First-principles data

Calculations on rhombohedral Cu$_{2}$MnCr$_{3}$Se$_{8}$ in R$\bar{3}$m with r²SCAN yield an isochoric molar heat capacity at 50 K of 92 J/(mol K), an isochoric molar heat capacity at 100 K of 217 J/(mol K), an isochoric molar heat capacity at 200 K of 305 J/(mol K), an isochoric molar heat capacity at 298 K of 328 J/(mol K), an isochoric molar heat capacity at 600 K of 344 J/(mol K) and an isochoric molar heat capacity at 1000 K of 347 J/(mol K).

Calculations on tetragonal ordered Sr$_{0.8}$Ca$_{0.2}$S in I4/mmm with r2SCAN+rVV10 yield an isochoric molar heat capacity at 50 K of 12.8 J/(mol K), an isochoric molar heat capacity at 100 K of 31.2 J/(mol K), an isochoric molar heat capacity at 200 K of 43.6 J/(mol K), an isochoric molar heat capacity at 298 K of 47.0 J/(mol K), an isochoric molar heat capacity at 600 K of 49.2 J/(mol K) and an isochoric molar heat capacity at 1000 K of 49.6 J/(mol K).

With r²SCAN, we obtain for monoclinic K$_{2}$P$_{2}$O$_{5}$F$_{2}$ in C2/c an isochoric molar heat capacity at 50 K of 60 J/(mol K), an isochoric molar heat capacity at 100 K of 110 J/(mol K), an isochoric molar heat capacity at 200 K of 162 J/(mol K), an isochoric molar heat capacity at 298 K of 194 J/(mol K), an isochoric molar heat capacity at 600 K of 241 J/(mol K) and an isochoric molar heat capacity at 1000 K of 261 J/(mol K).

With r²SCAN, we obtain for CaCu5-type SrPt$_{5}$ an isochoric molar heat capacity at 50 K of 69.0 J/(mol K), an isochoric molar heat capacity at 100 K of 117.0 J/(mol K), an isochoric molar heat capacity at 200 K of 139.8 J/(mol K), an isochoric molar heat capacity at 298 K of 145.2 J/(mol K), an isochoric molar heat capacity at 600 K of 148.8 J/(mol K) and an isochoric molar heat capacity at 1000 K of 149.4 J/(mol K).

With r2SCAN+rVV10, we obtain for orthorhombic (H$_{3}$O)CdCl$_{3}$ in Pnma an isochoric molar heat capacity at 50 K of 48.0 J/(mol K), an isochoric molar heat capacity at 100 K of 87.2 J/(mol K), an isochoric molar heat capacity at 200 K of 122.4 J/(mol K), an isochoric molar heat capacity at 298 K of 136.0 J/(mol K), an isochoric molar heat capacity at 600 K of 156.0 J/(mol K) and an isochoric molar heat capacity at 1000 K of 172.0 J/(mol K).

Calculations on O1-CoO$_{2}$ with r2SCAN+U+rVV10 yield an isochoric molar heat capacity at 50 K of 3.9 J/(mol K), an isochoric molar heat capacity at 100 K of 12.3 J/(mol K), an isochoric molar heat capacity at 200 K of 34.2 J/(mol K), an isochoric molar heat capacity at 298 K of 49.8 J/(mol K), an isochoric molar heat capacity at 600 K of 67.2 J/(mol K) and an isochoric molar heat capacity at 1000 K of 72.0 J/(mol K).

With r²SCAN, we obtain for B2 ScRh in Pm-3m an isochoric molar heat capacity at 50 K of 11.2 J/(mol K), an isochoric molar heat capacity at 100 K of 30.0 J/(mol K), an isochoric molar heat capacity at 200 K of 43.2 J/(mol K), an isochoric molar heat capacity at 298 K of 46.6 J/(mol K), an isochoric molar heat capacity at 600 K of 49.0 J/(mol K) and an isochoric molar heat capacity at 1000 K of 49.6 J/(mol K).

Calculations on monoclinic CsH$_{2}$PO$_{3}$ in P2$_{1}$/c with r²SCAN yield an isochoric molar heat capacity at 50 K of 43.4 J/(mol K), an isochoric molar heat capacity at 100 K of 64.4 J/(mol K), an isochoric molar heat capacity at 200 K of 84.0 J/(mol K), an isochoric molar heat capacity at 298 K of 100.1 J/(mol K), an isochoric molar heat capacity at 600 K of 133.7 J/(mol K) and an isochoric molar heat capacity at 1000 K of 152.6 J/(mol K).

With r2SCAN+rVV10, we obtain for trigonal ordered YInSe$_{0.5}$S$_{1.5}$ in P3m1 an isochoric molar heat capacity at 50 K of 39.6 J/(mol K), an isochoric molar heat capacity at 100 K of 69.2 J/(mol K), an isochoric molar heat capacity at 200 K of 89.6 J/(mol K), an isochoric molar heat capacity at 298 K of 94.8 J/(mol K), an isochoric molar heat capacity at 600 K of 98.4 J/(mol K) and an isochoric molar heat capacity at 1000 K of 99.2 J/(mol K).

Calculations on orthorhombic Ti$_{3}$SiO in Cmcm with r²SCAN yield an isochoric molar heat capacity at 50 K of 7.5 J/(mol K), an isochoric molar heat capacity at 100 K of 37.5 J/(mol K), an isochoric molar heat capacity at 200 K of 83.5 J/(mol K), an isochoric molar heat capacity at 298 K of 103.0 J/(mol K), an isochoric molar heat capacity at 600 K of 118.5 J/(mol K) and an isochoric molar heat capacity at 1000 K of 122.5 J/(mol K).

With r2SCAN+U, we obtain for 6H-TlNiF$_{3}$ an isochoric molar heat capacity at 50 K of 35.0 J/(mol K), an isochoric molar heat capacity at 100 K of 68.0 J/(mol K), an isochoric molar heat capacity at 200 K of 100.5 J/(mol K), an isochoric molar heat capacity at 298 K of 112.0 J/(mol K), an isochoric molar heat capacity at 600 K of 121.5 J/(mol K) and an isochoric molar heat capacity at 1000 K of 123.5 J/(mol K).

With r²SCAN, we obtain for Na3Li3Sc2F12 in Ia-3d an isochoric molar heat capacity at 50 K of 76 J/(mol K), an isochoric molar heat capacity at 100 K of 204 J/(mol K), an isochoric molar heat capacity at 200 K of 350 J/(mol K), an isochoric molar heat capacity at 298 K of 416 J/(mol K), an isochoric molar heat capacity at 600 K of 474 J/(mol K) and an isochoric molar heat capacity at 1000 K of 490 J/(mol K).

Calculations on BaErAgSe3 in Cmcm with r2SCAN+rVV10 yield an isochoric molar heat capacity at 50 K of 71.4 J/(mol K), an isochoric molar heat capacity at 100 K of 118.2 J/(mol K), an isochoric molar heat capacity at 200 K of 140.4 J/(mol K), an isochoric molar heat capacity at 298 K of 145.2 J/(mol K), an isochoric molar heat capacity at 600 K of 148.8 J/(mol K) and an isochoric molar heat capacity at 1000 K of 149.4 J/(mol K).

Calculations on trigonal La$_{2}$GeI$_{2}$ in P$\bar{3}$m1 with r2SCAN+rVV10 yield an isochoric molar heat capacity at 50 K of 68.5 J/(mol K), an isochoric molar heat capacity at 100 K of 104.5 J/(mol K), an isochoric molar heat capacity at 200 K of 119.0 J/(mol K), an isochoric molar heat capacity at 298 K of 122.0 J/(mol K), an isochoric molar heat capacity at 600 K of 124.0 J/(mol K) and an isochoric molar heat capacity at 1000 K of 124.5 J/(mol K).

Calculations on orthorhombic CsAuF$_{4}$ in Immm with r²SCAN yield an isochoric molar heat capacity at 50 K of 56.4 J/(mol K), an isochoric molar heat capacity at 100 K of 86.4 J/(mol K), an isochoric molar heat capacity at 200 K of 115.2 J/(mol K), an isochoric molar heat capacity at 298 K of 129.6 J/(mol K), an isochoric molar heat capacity at 600 K of 143.4 J/(mol K) and an isochoric molar heat capacity at 1000 K of 147.6 J/(mol K).

Calculations on NaGaH4 in Cmcm with r²SCAN yield an isochoric molar heat capacity at 50 K of 27.6 J/(mol K), an isochoric molar heat capacity at 100 K of 48.0 J/(mol K), an isochoric molar heat capacity at 200 K of 69.0 J/(mol K), an isochoric molar heat capacity at 298 K of 84.0 J/(mol K), an isochoric molar heat capacity at 600 K of 112.2 J/(mol K) and an isochoric molar heat capacity at 1000 K of 130.8 J/(mol K).

Calculations on MgFeRhO4 in P4122 with r2SCAN+U yield an isochoric molar heat capacity at 50 K of 11.2 J/(mol K), an isochoric molar heat capacity at 100 K of 40.6 J/(mol K), an isochoric molar heat capacity at 200 K of 97.3 J/(mol K), an isochoric molar heat capacity at 298 K of 129.5 J/(mol K), an isochoric molar heat capacity at 600 K of 161.0 J/(mol K) and an isochoric molar heat capacity at 1000 K of 169.4 J/(mol K).

With r²SCAN, we obtain for orthorhombic Tb$_{3}$NS$_{3}$ in Pnma an isochoric molar heat capacity at 50 K of 44.1 J/(mol K), an isochoric molar heat capacity at 100 K of 94.5 J/(mol K), an isochoric molar heat capacity at 200 K of 139.3 J/(mol K), an isochoric molar heat capacity at 298 K of 156.1 J/(mol K), an isochoric molar heat capacity at 600 K of 169.4 J/(mol K) and an isochoric molar heat capacity at 1000 K of 172.9 J/(mol K).

Calculations on Na4Ag2AsP in Amm2 with r²SCAN yield an isochoric molar heat capacity at 50 K of 76.8 J/(mol K), an isochoric molar heat capacity at 100 K of 143.2 J/(mol K), an isochoric molar heat capacity at 200 K of 181.6 J/(mol K), an isochoric molar heat capacity at 298 K of 191.2 J/(mol K), an isochoric molar heat capacity at 600 K of 197.6 J/(mol K) and an isochoric molar heat capacity at 1000 K of 198.4 J/(mol K).

With r2SCAN+rVV10, we obtain for triclinic C$_{10}$H$_{12}$Br$_{2}$CuN$_{4}$O$_{2}$ in P$\bar{1}$ an isochoric molar heat capacity at 50 K of 90 J/(mol K), an isochoric molar heat capacity at 100 K of 167 J/(mol K), an isochoric molar heat capacity at 200 K of 251 J/(mol K), an isochoric molar heat capacity at 298 K of 319 J/(mol K), an isochoric molar heat capacity at 600 K of 493 J/(mol K) and an isochoric molar heat capacity at 1000 K of 614 J/(mol K).

Calculations on triclinic ordered NiGe$_{0.125}$Si$_{0.875}$ in P$\bar{1}$ with r²SCAN yield an isochoric molar heat capacity at 50 K of 5.6 J/(mol K), an isochoric molar heat capacity at 100 K of 20.4 J/(mol K), an isochoric molar heat capacity at 200 K of 37.6 J/(mol K), an isochoric molar heat capacity at 298 K of 43.6 J/(mol K), an isochoric molar heat capacity at 600 K of 48.2 J/(mol K) and an isochoric molar heat capacity at 1000 K of 49.2 J/(mol K).

With r²SCAN, we obtain for hexagonal Ho$_{3}$CuSiS$_{7}$ in P6$_{3}$ an isochoric molar heat capacity at 50 K of 71 J/(mol K), an isochoric molar heat capacity at 100 K of 156 J/(mol K), an isochoric molar heat capacity at 200 K of 238 J/(mol K), an isochoric molar heat capacity at 298 K of 266 J/(mol K), an isochoric molar heat capacity at 600 K of 290 J/(mol K) and an isochoric molar heat capacity at 1000 K of 296 J/(mol K).

Calculations on monoclinic TaMo$_{2}$O$_{8}$ in Cm with r2SCAN+U yield an isochoric molar heat capacity at 50 K of 41 J/(mol K), an isochoric molar heat capacity at 100 K of 98 J/(mol K), an isochoric molar heat capacity at 200 K of 167 J/(mol K), an isochoric molar heat capacity at 298 K of 204 J/(mol K), an isochoric molar heat capacity at 600 K of 249 J/(mol K) and an isochoric molar heat capacity at 1000 K of 264 J/(mol K).

Calculations on tetragonal Al$_{2}$GeSe in I$\bar{4}$2d with r²SCAN yield an isochoric molar heat capacity at 50 K of 23.6 J/(mol K), an isochoric molar heat capacity at 100 K of 51.2 J/(mol K), an isochoric molar heat capacity at 200 K of 79.6 J/(mol K), an isochoric molar heat capacity at 298 K of 89.6 J/(mol K), an isochoric molar heat capacity at 600 K of 96.8 J/(mol K) and an isochoric molar heat capacity at 1000 K of 98.8 J/(mol K).

Calculations on triclinic Fe(C$_{4}$H$_{4}$N$_{8}$)(SCN)$_{2}$·2H$_{2}$O in P$\bar{1}$ with r2SCAN+rVV10 yield an isochoric molar heat capacity at 50 K of 61 J/(mol K), an isochoric molar heat capacity at 100 K of 136 J/(mol K), an isochoric molar heat capacity at 200 K of 249 J/(mol K), an isochoric molar heat capacity at 298 K of 336 J/(mol K), an isochoric molar heat capacity at 600 K of 502 J/(mol K) and an isochoric molar heat capacity at 1000 K of 597 J/(mol K).

With r2SCAN+U, we obtain for monoclinic NaCoRuCl$_{6}$ in C2 an isochoric molar heat capacity at 50 K of 63.0 J/(mol K), an isochoric molar heat capacity at 100 K of 135.0 J/(mol K), an isochoric molar heat capacity at 200 K of 192.6 J/(mol K), an isochoric molar heat capacity at 298 K of 208.8 J/(mol K), an isochoric molar heat capacity at 600 K of 220.5 J/(mol K) and an isochoric molar heat capacity at 1000 K of 223.2 J/(mol K).

Calculations on C-type Nd$_{2}$O$_{3}$ with r²SCAN yield an isochoric molar heat capacity at 50 K of 19.5 J/(mol K), an isochoric molar heat capacity at 100 K of 48.5 J/(mol K), an isochoric molar heat capacity at 200 K of 88.0 J/(mol K), an isochoric molar heat capacity at 298 K of 104.5 J/(mol K), an isochoric molar heat capacity at 600 K of 119.0 J/(mol K) and an isochoric molar heat capacity at 1000 K of 122.5 J/(mol K). Experimentally, Nd2O3 (P-3m1) has a heat capacity of 111.3 J/(mol K) (298.15 K, evaluated compilation).

With r²SCAN, we obtain for fluorite CdF$_{2}$ an isochoric molar heat capacity at 50 K of 14.4 J/(mol K), an isochoric molar heat capacity at 100 K of 36.3 J/(mol K), an isochoric molar heat capacity at 200 K of 59.1 J/(mol K), an isochoric molar heat capacity at 298 K of 66.9 J/(mol K), an isochoric molar heat capacity at 600 K of 72.6 J/(mol K) and an isochoric molar heat capacity at 1000 K of 74.1 J/(mol K). Experiment gives it a heat capacity of 66.9 J/(mol K) (298.15 K).

With r²SCAN, we obtain for Rb3BiO3 in P213 an isochoric molar heat capacity at 50 K of 73.5 J/(mol K), an isochoric molar heat capacity at 100 K of 114.8 J/(mol K), an isochoric molar heat capacity at 200 K of 145.6 J/(mol K), an isochoric molar heat capacity at 298 K of 158.2 J/(mol K), an isochoric molar heat capacity at 600 K of 169.4 J/(mol K) and an isochoric molar heat capacity at 1000 K of 172.9 J/(mol K).

Calculations on GaAsSeS3 in P1 with r2SCAN+rVV10 yield an isochoric molar heat capacity at 50 K of 42.6 J/(mol K), an isochoric molar heat capacity at 100 K of 81.0 J/(mol K), an isochoric molar heat capacity at 200 K of 120.0 J/(mol K), an isochoric molar heat capacity at 298 K of 134.4 J/(mol K), an isochoric molar heat capacity at 600 K of 145.8 J/(mol K) and an isochoric molar heat capacity at 1000 K of 148.2 J/(mol K).

Calculations on monoclinic MgSiAsP in Cc with r²SCAN yield an isochoric molar heat capacity at 50 K of 17.2 J/(mol K), an isochoric molar heat capacity at 100 K of 42.0 J/(mol K), an isochoric molar heat capacity at 200 K of 73.2 J/(mol K), an isochoric molar heat capacity at 298 K of 85.6 J/(mol K), an isochoric molar heat capacity at 600 K of 96.0 J/(mol K) and an isochoric molar heat capacity at 1000 K of 98.4 J/(mol K).

With r²SCAN, we obtain for orthorhombic Na$_{2}$BO$_{2}$(OH) in Pnma an isochoric molar heat capacity at 50 K of 18.9 J/(mol K), an isochoric molar heat capacity at 100 K of 54.6 J/(mol K), an isochoric molar heat capacity at 200 K of 90.3 J/(mol K), an isochoric molar heat capacity at 298 K of 108.5 J/(mol K), an isochoric molar heat capacity at 600 K of 140.0 J/(mol K) and an isochoric molar heat capacity at 1000 K of 157.5 J/(mol K).